DFT results

r2SCAN+rVV10 run on HgWI6 in P-1 (remark: the magnetic order is undecided) finished: largest atom-resolved magnetic moment = 0.71 Bohr magnetons, saturation magnetization = 0.00 T, energy change from FM to the most stable non-FM ordering = -1 meV per magnetic atom
r2SCAN run on CuHfO3 in P2_1, #4 finished: largest atom-resolved magnetic moment = 0.60 Bohr magnetons, saturation magnetization = 0.00 T, energy change from FM to the most stable non-FM ordering = -43.8 meV per magnetic atom
r2SCAN+U run on NiF in P42/mmc finished: largest atom-resolved magnetic moment = 1.11 Bohr magnetons, saturation magnetization = 0.00 T, energy change from FM to the most stable non-FM ordering = -20 meV per magnetic atom
r2SCAN+U run on Ni3SiO5 in P2_1/m, #11 finished: largest atom-resolved magnetic moment = 1.65 Bohr magnetons, saturation magnetization = 0.00 T, energy change from FM to the most stable non-FM ordering = -10 meV per magnetic atom
r2SCAN+U run on Cu3Ta4O12 in Im-3 (remark: the magnetic order is undecided) finished: largest atom-resolved magnetic moment = 0.27 Bohr magnetons, saturation magnetization = 0.05 T, magnitude of the spin polarisation P at the Fermi energy = 100 %, energy change from FM to the most stable non-FM ordering = 1 meV per magnetic atom
r2SCAN run on LaCoSb2 in P4/nmm, #129 finished: largest atom-resolved magnetic moment = 1.46 Bohr magnetons, saturation magnetization = 0.00 T, magnitude of the spin polarisation P at the Fermi energy = 0.00 %, energy change from FM to the most stable non-FM ordering = -23 meV per magnetic atom
r2SCAN run on HoCr6Ge4C in R-3m, #166 (remark: 4f moments left out) finished: largest atom-resolved magnetic moment = 2.36 Bohr magnetons, saturation magnetization = 0.39 T, magnitude of the spin polarisation P at the Fermi energy = 30 %, energy change from FM to the most stable non-FM ordering = -56 meV per magnetic atom
r2SCAN run on Mn5Ga3Ge2 in Cmcm, #63 (remark: the magnetic order is undecided) finished: largest atom-resolved magnetic moment = 3.52 Bohr magnetons, saturation magnetization = 0.00 T, magnitude of the spin polarisation P at the Fermi energy = 0.00 %, energy change from FM to the most stable non-FM ordering = -15 meV per magnetic atom
r2SCAN run on CuFe5N4 in Pmm2, #25 finished: largest atom-resolved magnetic moment = 3.12 Bohr magnetons, saturation magnetization = 0.29 T, magnitude of the spin polarisation P at the Fermi energy = 17 %, energy change from FM to the most stable non-FM ordering = -488 meV per magnetic atom
HSE06 run on BiFeO3 in Cc, #9 finished: largest atom-resolved magnetic moment = 3.79 Bohr magnetons, saturation magnetization = 0.00 T, energy change from FM to the most stable non-FM ordering = -137 meV per magnetic atom [observed: BiFeO3 (R3c): saturation magnetisation 0.0013 T (298 K, approximate, epitaxial film of an antiferromagnet); BiFeO3 (rhombohedrally distorted perovskite, R3c): ordered moment 4.11 μB (single crystal, for Fe)]
r2SCAN+U run on Mg3V2O5 in C2/m finished: largest atom-resolved magnetic moment = 2.18 Bohr magnetons, saturation magnetization = 0.00 T, energy change from FM to the most stable non-FM ordering = -212 meV per magnetic atom
r2SCAN+U run on Cu3O4 in P4/m, #83 finished: largest atom-resolved magnetic moment = 0.57 Bohr magnetons, saturation magnetization = 0.00 T, energy change from FM to the most stable non-FM ordering = -18 meV per magnetic atom